PBEsol predicts that C15 HfW2 (Fd-3m) has an electrical resistivity at 300 K of 11.0 μΩ cm.
r2SCAN+rVV10 predicts that LiH6AsO6 (No. 143) (gap: HSE06, wavelength: 589, thickness: 500) has a calculated Kane energy at the minimum direct band gap of 3.37 eV.
r2SCAN predicts that TiVSb (No. 129) has a mass density of 6.85 g/cm³, an E_hull (compound itself excluded from the hull) of 40 meV atom⁻¹, an E_coh per atom of 4.36 eV atom⁻¹ and a density of states at the Fermi level of 0.56 per eV per atom.
HSE06 predicts that Zn3SiO5 (No. 160) has a formation energy per atom of -1.97 eV atom⁻¹.
r2SCAN predicts that Bi(TeO3)F (No. 11) has a magnetic moment of 0.00 μB per atom.
PBE gives Ca3NGe (Pm-3m) a density of states within about 0.2 eV of the Fermi energy of 0.760 states/eV per atom.
r2SCAN+rVV10 with independent particles and HSE06's gap, at long wavelengths predicts that Hf(CN2)2 (C2/c) (gap: HSE06, wavelength: 589, thickness: 500) has a zero-frequency IPA refractive index n(0) of 2.05 and a long-wavelength birefringence in the independent-particle approximation of 0.806.
r2SCAN gives Li3MgB4 (No. 187) a mass density of 1.51 g/cm³, an E_hull (compound itself excluded from the hull) of 68 meV atom⁻¹, an E_coh per atom of 4.04 eV atom⁻¹ and a density of states at the Fermi level of 0.26 per eV per atom.
phonons alone in r2SCAN, at 300 K gives Nb3Ru (P4/mmm) a mean free path of conduction electrons at 300 K with the r2SCAN meta-GGA of 13.1 nm.
r2SCAN predicts that NiCoSe2 (No. 8) has a V/N of 19.3 Å3/atom.
r2SCAN predicts that CaAg4Si2 (No. 65) (no spin) has a formation energy per atom of -0.19 eV atom⁻¹.
r2SCAN+rVV10 predicts that Zr2I3Cl (No. 31) has a V/N of 30.2 Å3/atom.
r2SCAN+rVV10 predicts that Tl2Sb2S (No. 160) has a bulk modulus B0 of 25 GPa.
r2SCAN predicts that ScNbAl4 (No. 216) has a mass density of 4.07 g/cm³, an E_hull (compound itself excluded from the hull) of 25 meV atom⁻¹, an E_coh per atom of 4.61 eV atom⁻¹ and a density of states at the Fermi level of 0.06 per eV per atom.
r2SCAN gives K8Cu3O8 (P-1) a max. atomic moment of 0.55 Bohr magnetons, a magnetisation μ0M of 0.00 T and a ferromagnetic stabilization energy relative to the lowest competing magnetic order of 0.0 meV per magnetic atom.
r2SCAN predicts that MoTaC2 (No. 164) (remark: without LO-TO splitting) has a maximum zone-center phonon frequency (no LO-TO splitting) of 647 cm-1.
HSE06 gives Ca2MnZnSb2F2 (No. 115) a calculated smallest valence-to-conduction band separation at the same k-point of 1.82 eV.
r2SCAN gives Li3Sr4H12 (No. 229) a mass density of 2.96 g/cm³, an E_hull (compound itself excluded from the hull) of 130 meV atom⁻¹, an E_coh per atom of 2.56 eV atom⁻¹ and a density of states at the Fermi level of 0.14 per eV per atom.
PET-OMat-S (machine-learned potential) gives Hf2MoTiN4 (No. 139) a bulk modulus B0 of 272 GPa.
HSE06@PBE gives BaSrHf2O6 (No. 65) a calculated smallest direct gap of 5.569 eV.
r2SCAN gives NaVWO6 (No. 46) a formation energy per atom of -2.35 eV atom⁻¹.
r2SCAN predicts that Ba3Au (No. 164) has a V/N of 54.6 Å3/atom.
Experiment gives NaYSiO4 (Pna21) a volume of 13.04 Å³/atom (diffraction). r2SCAN gives sodium yttrium orthosilicate (No. 62) a V/N of 13.1 Å3/atom.
derived from G₀W₀@HSE06 predicts that CsAuS (No. 63) has a G0W0 correction to the HSE06 band gap of 0.94 eV.
PET-OMAD-S (machine-learned potential) gives In2SbAs (No. 115) a bulk modulus B0 of 45 GPa.
PBEsol ΔSCF estimate, scaled to measurement gives BaP2N4 (No. 44) an est. first 4f-to-5d transition energy of Ce(III) in absorption of 3.68 eV.
Experimentally, MnSe (cubic, Fm-3m) has a formation enthalpy of -149 kJ/mol, or -0.772 eV/atom (298 K). PBE predicts that zinc blende manganese monoselenide (No. 216) has a formation energy per atom of -0.44 eV atom⁻¹.
LDA gives a neutral vacancy on the Sc sublattice (V_{Sc}) in ScAuGe (No. 186) (36-atom cell) a density of states within about 0.4 eV of the Fermi energy of 0.262 states/eV per atom.
LDA gives Rb2KGaF6 (Fm-3m) a formation energy per atom of -3.02 eV atom⁻¹.
HSEsol predicts that Li4AgI5 (R3m) has a calculated smallest valence-to-conduction band separation at the same k-point of 3.63 eV, a mass density of 3.96 g/cm³ and an E_hull (compound itself excluded from the hull) of 1 meV atom⁻¹.
r2SCAN gives MgAg2 (No. 63) a magnetic moment of 0.00 μB per atom.
r2SCAN predicts that CeRuGe (No. 129) has a mass density of 8.25 g/cm³, an E_hull (compound itself excluded from the hull) of 13 meV atom⁻¹, an E_coh per atom of 5.44 eV atom⁻¹ and a density of states at the Fermi level of 1.12 per eV per atom.